DFT results

HISS run on LaLuO8V2 (space group I-4m2) finished: elastic constant C33 = 327.7 GPa, elastic constant C44 = 46.06 GPa, Poisson's ratio (Hill average) = 0.340, longitudinal speed of sound in a polycrystal = 6.016 km/s, transverse speed of sound in a polycrystal = 2.965 km/s, elastic Debye temperature = 413.0 K
DFT (PBEsol) run on AuClCs2 (space group R-3m) finished: elastic constant C33 = 17.27 GPa, elastic constant C44 = 9.66 GPa, Poisson's ratio (Hill average) = 0.303, longitudinal speed of sound in a polycrystal = 2.025 km/s, transverse speed of sound in a polycrystal = 1.076 km/s, elastic Debye temperature = 102.1 K
HSE06+D3(BJ) run on In4Te2SeS (space group R3m) finished: elastic constant C33 = 42.73 GPa, elastic constant C44 = 15.34 GPa, Poisson's ratio (Hill average) = 0.265
revPBE+D3 run on GdAlO3 perovskite (space group Pnma) finished: elastic constant C33 = 366 GPa, elastic constant C44 = 137 GPa, elastic constant C66 = 150 GPa
HSE06 hybrid DFT run on Ti4CdSiC2 (space group P-6m2) finished: elastic constant C33 = 285.9 GPa, elastic constant C44 = 86.71 GPa, Poisson's ratio (Hill average) = 0.213, longitudinal speed of sound in a polycrystal = 7.362 km/s, transverse speed of sound in a polycrystal = 4.447 km/s, elastic Debye temperature = 611.1 K
HSE06+D3 run on fluorite-type barium difluoride finished: elastic constant C33 = 96.4 GPa, elastic constant C44 = 26.3 GPa, elastic constant C66 = 26.3 GPa; vs experiment: C44 25.7 GPa (at 298 K, by ultrasonic pulse superposition, on a single crystal)
HSE12s run on TaCuSi (space group P63/mmc) finished: elastic constant C33 = 255.4 GPa, elastic constant C44 = 135.4 GPa, Poisson's ratio (Hill average) = 0.281, longitudinal speed of sound in a polycrystal = 5.630 km/s, transverse speed of sound in a polycrystal = 3.105 km/s, elastic Debye temperature = 426.6 K
DFT (PBEsol) run on AuCdNNi2 (space group P4/mmm) finished: elastic constant C33 = 169.8 GPa, elastic constant C44 = 14.08 GPa, Drude plasma energy (mean over directions) = 3.480 eV, Drude plasma energy (in the basal plane) = 3.431 eV, Drude plasma energy (along c) = 3.576 eV, resistivity times mean free path, ρλ (mean over directions) = 12.11 10⁻¹⁶ Ω m²
DFT (PBEsol) run on LaHfGe3 (space group P63/mmc) finished: elastic constant C33 = 168.3 GPa, elastic constant C44 = 60.20 GPa, Poisson's ratio (Hill average) = 0.237, longitudinal speed of sound in a polycrystal = 4.677 km/s, transverse speed of sound in a polycrystal = 2.747 km/s, elastic Debye temperature = 327.1 K
MS2 run on rock-salt lithium chloride finished: elastic constant C33 = 63.2 GPa, elastic constant C44 = 28.5 GPa, elastic constant C66 = 28.5 GPa; vs experiment: C44 24.6 GPa (NaCl structure, single crystal, 298 K, adiabatic, ultrasonic)
AM05 run on elpasolite caesium silver bismuth chloride finished: elastic constant C33 = 36.4 GPa, elastic constant C44 = 8.0 GPa, elastic constant C66 = 8.0 GPa; vs experiment: C44 8.6 GPa (give or take 1, at 293 K, by Brillouin light scattering, on a single crystal)
HSE06 hybrid DFT run on Mo2W5 (space group R-3m) finished: elastic constant C33 = 534.6 GPa, elastic constant C44 = 186.4 GPa, Poisson's ratio (Hill average) = 0.272, longitudinal speed of sound in a polycrystal = 5.741 km/s, transverse speed of sound in a polycrystal = 3.212 km/s, elastic Debye temperature = 425.1 K
DFT (PBE) run on hübnerite (manganese tungsten oxide) finished: elastic constant C33 = 250 GPa, elastic constant C44 = 56.7 GPa, elastic constant C66 = 26.9 GPa
DFT (PBEsol) run on BiNb2SbTi2 (space group I4mm) finished: elastic constant C33 = 214.2 GPa, elastic constant C44 = 3.97 GPa, Poisson's ratio (Hill average) = 0.414
r2SCAN meta-GGA run on ordered CaS0.25Se0.75 (space group P4/mmm) finished: elastic constant C33 = 121.1 GPa, elastic constant C44 = 30.85 GPa, Poisson's ratio (Hill average) = 0.217, longitudinal speed of sound in a polycrystal = 5.457 km/s, transverse speed of sound in a polycrystal = 3.280 km/s, elastic Debye temperature = 366.9 K
DFT (PBEsol) run on ordered Mg0.8Zn0.2Se (space group I4/m) finished: elastic constant C33 = 127.1 GPa, elastic constant C44 = 43.14 GPa, Poisson's ratio (Hill average) = 0.234, longitudinal speed of sound in a polycrystal = 5.189 km/s, transverse speed of sound in a polycrystal = 3.056 km/s, elastic Debye temperature = 372.3 K
DFT (PBEsol) run on Ba2PdSe (space group R-3m) finished: elastic constant C33 = 55.32 GPa, elastic constant C44 = 25.15 GPa, Poisson's ratio (Hill average) = 0.284, longitudinal speed of sound in a polycrystal = 3.288 km/s, transverse speed of sound in a polycrystal = 1.807 km/s, elastic Debye temperature = 184.4 K
vdW-DF3-opt2 run on diaspore (aluminium oxide hydroxide) finished: elastic constant C33 = 266 GPa, elastic constant C44 = 94.0 GPa, elastic constant C66 = 126 GPa
DFT (PBEsol) run on AuY3Zn2 (space group P-3m1) finished: elastic constant C33 = 126.2 GPa, elastic constant C44 = 29.70 GPa, Poisson's ratio (Hill average) = 0.313, longitudinal speed of sound in a polycrystal = 4.010 km/s, transverse speed of sound in a polycrystal = 2.093 km/s, elastic Debye temperature = 248.7 K
DFT (PBEsol) run on IrRhSi2Zn4 (space group P-6m2) finished: elastic constant C33 = 267.5 GPa, elastic constant C44 = 55.91 GPa, Poisson's ratio (Hill average) = 0.314, longitudinal speed of sound in a polycrystal = 5.338 km/s, transverse speed of sound in a polycrystal = 2.779 km/s, elastic Debye temperature = 380.6 K
DFT (PBEsol) run on BiAsO4 (space group I41/a) finished: elastic constant C33 = 183.6 GPa, elastic constant C44 = 45.26 GPa, Poisson's ratio (Hill average) = 0.350, longitudinal speed of sound in a polycrystal = 5.157 km/s, transverse speed of sound in a polycrystal = 2.478 km/s, elastic Debye temperature = 355.9 K
DFT (PBEsol) run on Cd2In3AlO8 (space group R-3m) finished: elastic constant C33 = 222.5 GPa, elastic constant C44 = 47.88 GPa, Poisson's ratio (Hill average) = 0.342, longitudinal speed of sound in a polycrystal = 5.704 km/s, transverse speed of sound in a polycrystal = 2.795 km/s, elastic Debye temperature = 397.8 K
DFT (PBEsol) run on CHfN3Zr3 (space group P4mm) finished: elastic constant C33 = 576.0 GPa, elastic constant C44 = 143.9 GPa, Poisson's ratio (Hill average) = 0.231, longitudinal speed of sound in a polycrystal = 7.494 km/s, transverse speed of sound in a polycrystal = 4.431 km/s, elastic Debye temperature = 639.5 K
AM05 run on geikielite (MgTiO3) (space group R-3) finished: elastic constant C33 = 263 GPa, elastic constant C44 = 78.2 GPa, elastic constant C66 = 92.9 GPa